With HSE06@PBE, we obtain for BAlP2 [R3m] a calculated smallest valence-to-conduction band gap at the same k-point of 2.372 eV.
With PBE0@PBE, we obtain for Sr2SnGeF8 [P4mm] a calculated smallest valence-to-conduction band gap at the same k-point of 5.493 eV.
Calculations on NaLiTaNbO6 [C2] (+2% biaxial strain in the (100) plane, other dimensions held) with PBE yield a calculated smallest valence-to-conduction band gap at the same k-point of 3.862 eV.
Calculations on spinel ZnGa2O4 [Fd-3m] with HSE06@PBE yield a calculated smallest valence-to-conduction band gap at the same k-point of 4.103 eV.
With HSE06@PBE, we obtain for anti-CdCl2-type Cs2O a calculated smallest valence-to-conduction band gap at the same k-point of 2.951 eV. Experiment gives it a smallest direct gap of 2.2 eV (powder, 4.2 K, optical absorption).
Calculations on CaGaSiH [P3m1] (constrained to the SrGaSiH lattice) with r2SCAN yield a calculated smallest valence-to-conduction band gap at the same k-point of 1.593 eV.
With revPBE+D3(BJ), we obtain for a sheet of BiSbSe2Te (two layers, turned 180°, Se over Te) a calculated smallest valence-to-conduction band gap at the same k-point of 0.698 eV.
Calculations on 3C-SiC [F-43m] with PBE+D3(BJ) yield a calculated smallest valence-to-conduction band gap at the same k-point of 4.784 eV. Experimentally, it has a smallest direct gap of 6.0 eV (cubic, 300 K).
Calculations on Ga2AlP3 [P3m1] with LDA yield a calculated smallest valence-to-conduction band gap at the same k-point of 1.873 eV.
Calculations on CaC2-I (ε = +3% along [110], all other strain components zero) with PBEsol yield a calculated smallest valence-to-conduction band gap at the same k-point of 2.174 eV.
Calculations on a tetragonal AgInS2(1 1 0) slab (4.2 Å slab) with HSE06@PBE yield a calculated smallest valence-to-conduction band gap at the same k-point of 3.017 eV. Measurements on bulk AgInS2 (I-42d) find a band gap of 1.87 eV (300 K).
Calculations on CdZn2O3 [P3m1] with r2SCAN yield a calculated smallest valence-to-conduction band gap at the same k-point of 0.391 eV.